compound & space group & functional & energy of formation [eV per atom] & measured \\
\hline
Sr2HoPaBi4 & P2/m, No. 10 & r²SCAN+rVV10 & -0.9 & - \\
BaZnF4 & Cmc2_1, No. 36 & DFT-r2SCAN & -3.4 & - \\
PbSi6 & R-3, No. 148 & DFT-r2SCAN & 0.2 & - \\
KFeAlF6 & C2/c, No. 15 & r²SCAN+U & -3.3 & - \\
Al2Sn3SiO11 & P1, No. 1 & rVV10 & -2.1 & - \\
B2 HfCo & Pm-3m, No. 221 & DFT-r2SCAN & -0.4 & formation enthalpy = -85.6 kJ/mol, or -0.4436 eV/atom (298 K, direct synthesis calorimetry) \\
CeN & Fm-3m, No. 225 & DFT-r2SCAN & -1.7 & formation enthalpy = -331 kJ/mol (298 K) \\
NaAlCr2O8 & C2/m, No. 12 & DFT-r2SCAN & -2.1 & - \\
Sc5Ni2Ru & I4/mcm & DFT-r2SCAN & -0.4 & - \\
Ba15AgCu8W8O48 & Pmm2 & r²SCAN+U & -2.4 & - \\
C8N4H24BrCl & P2_1, No. 4 & DFT-r2SCAN & -0.3 & - \\
La4O5 & P-3m1, No. 164 & DFT-r2SCAN & -3.4 & - \\